Calculated properties

Ti₄Li₂N₅ [P3̄m1, No. 164] was studied in PBEsol with the coupling to phonons, where its γ equals 13.55 mJ/(mol K²).

Within r2SCAN+rVV10, TlKTe₂ [I4/mcm, No. 140] is found to have a net magnetic moment μ of 0.0 μB per atom.

GaHf₂Sb₃ (111) [P4̄m2, No. 115] was studied in DFT-PBE, where its E_vac − E_F equals 4.4 eV.

Within DFT (LDA), a sheet of SnBiSbTe4 [R3m] (1 layer) is found to have an energy of cleavage of 0.3 J/m².

Ag/Ag(100) at 345 K and 100 ML/s was studied in VASP (PBE), where its terrace migration barrier equals 0.447 eV, its step-edge descent barrier equals 0.585 eV, its base-10 logarithm of the areal density of islands in cm⁻² equals 12.90, its fraction of the seed layer still exposed at 1 ML equals 29.5 % and its proportion of atoms entering the seed by place exchange equals 0.0 %.

hexagonal osmium monoboride was studied in DFT-PBEsol, where its net magnetic moment μ equals 0.0 μB per atom.

Within r2SCAN, for one domain at 0 K, CuYTe₂ [P3m1, No. 156] is found to have a magnitude of the longitudinal piezoelectric coefficient d_33 along c of 3.1 pC/N.

Within r2SCAN+rVV10, Bi₃Sr₂K₅ [I4/mmm, No. 139] (remark: doubtful: it includes the strain energy of another functional's geometry) is found to have a formation energy per atom of -0.7 eV atom⁻¹.

Nb₂TaHfN₄ [P6̄m2, No. 187] was studied in DFT-PBEsol, where its lowest optical phonon frequency at Γ (imaginary shown as negative) equals 86.62 cm⁻¹, its phonon resistivity ρ_ph perpendicular to c at T = 300 K equals 18.91 μΩ·cm, its phonon-limited resistivity along the c axis at 300 K equals 59.88 μΩ·cm, its total EPC strength λ equals 0.211 and its electron MFP at 300 K equals 12.60 nm.

USnTe [P4/nmm] was studied in DFT-PBEsol, where its maximum on-site magnetic moment equals 2.15 μ_B, its saturation magnetic polarisation J_s equals 0.00 T, its magnitude of the spin polarisation P at the Fermi energy equals 0.0 % and its energy of the lowest non-ferromagnetic order relative to the ferromagnetic state equals -24 meV per magnetic atom.

SnGe₃O₈ [C2/m, No. 12] (+0.5% biaxial strain in the (001) plane) was studied in PBE0@PBE, where its theoretical band-gap energy equals 3.3 eV.

Within DFT (r2SCAN), LaCH [C2/m, No. 12] is found to have a mass density of 5.15 g/cm3, a ΔE vs. competing phases of -25 meV atom⁻¹ and a DOS(E_F) of 0.30 per eV per atom.

Within DFT (r2SCAN), KAlBr4 [Pnna] is found to have a mass density of 3.11 g/cm3, a ΔE vs. competing phases of -46 meV atom⁻¹ and an energy of cohesion of 3.22 eV atom⁻¹.

BiAcBr [Cmcm, No. 63] was studied in vdW-DF3-opt2, where its formation energy per atom equals -1.3 eV atom⁻¹.

Al₃NiAg [P3m1, No. 156] was studied in DFT-PBEsol, where its mass density equals 5.373 g/cm3, its average nearest-neighbor distance equals 2.473 Å, its unit cell dimension a equals 4.166 Å, its lattice constant c equals 5.089 Å and its Ag-site bond length averaged over the 11 nearest neighbours equals 2.696 Å.

Within DFT-PBE, SnCuBa [P4/nmm, No. 129] is found to have a mass density of 6.02 g/cm3, a ΔE vs. competing phases of 91 meV atom⁻¹, an energy of cohesion of 3.25 eV atom⁻¹ and a DOS(E_F) of 0.66 per eV per atom.

cubic perovskite lithium barium fluoride (+2% uniaxial strain along [001]) was studied in DFT-PBEsol, where its lowest optical phonon frequency at Γ (imaginary shown as negative) equals 114.5 cm⁻¹, its orientation-averaged phonon thermal conductivity at 300 K equals 2.419 W m-1 K-1, its 300 K lattice thermal conductivity (LTC) transverse to the c axis equals 2.466 W m-1 K-1, its c-axis lattice thermal conductivity at 300 K equals 2.325 W m-1 K-1 and its orientation-averaged phonon thermal conductivity at 300 K for isotopically pure material equals 2.429 W m-1 K-1.

wurtzite CuI [P63mc] was studied in DFT-PBEsol, where its mass density equals 6.025 g/cm3, its average nearest-neighbor distance equals 2.571 Å, its unit cell dimension a equals 4.190 Å, its lattice constant c equals 6.905 Å and its Cu-site bond length averaged over the 4 nearest neighbours equals 2.574 Å. Experiment gives it a = 4.31 Å (β (wurtzite), high-temperature phase, stable 402-440 C, high-temperature X-ray diffraction). Experiment gives CuI (marshite, F-43m) a density of 5.68 g/cm³ (measured specific gravity).

Within r2SCAN+D4, arsenic(III) oxide (As₂O₃) [R3m, No. 160] is found to have a net magnetic moment μ of 0.0 μB per atom.

Within DFT-PBEsol, monoclinic hafnia [P2₁/c, No. 14] is found to have a modulus of rigidity (Hill average) of 104.8 GPa, a Young's modulus (Voigt–Reuss–Hill average) of 268.2 GPa, a Poisson's ratio (Hill) of 0.280, a speed of sound (longitudinal, polycrystalline) of 5.759 km/s and a transverse wave speed c_T in a polycrystalline solid of 3.186 km/s. Measurements on it find a shear modulus of 109.2 GPa (powder, sonic resonance at room temperature) and a Young's modulus of 240 GPa (monoclinic, 298 K). Measurements on HfO2 (phase not stated) find a Poisson's ratio of 0.25 (bulk value).

WS2: monolayer WS2 with 1 O and 2 H added, and 2 W removed, structure 2048aa was studied in our DFT code (PBEsol), where its relative energy (starting structure = 0) equals -0.12 eV.

LiV2TcO9 [P4/n] was studied in r2SCAN, of the electrons alone, at long wavelengths, where its index of refraction (n) equals 2.001 and its birefringence Δn equals 0.342.

Within HSE (25% exact exchange in Si, 33% in Ge) defect energies with mass action, Si, doped with 10^19.82 cm⁻³ Ga, grown at 1200 °C is found to have a base-10 logarithm of the hole concentration per cm³ of 19.82, a solid solubility as log10(atoms/cm³) of 20.06 and a μ − μ_sat of -0.137 eV.

Within MACE-MPA-0+D3(BJ) (machine-learned potential), GaBP₂ [P3m1, No. 156] (+1% biaxial strain in the (0001) plane) is found to have an average volume per atom of 15 Å³ per atom.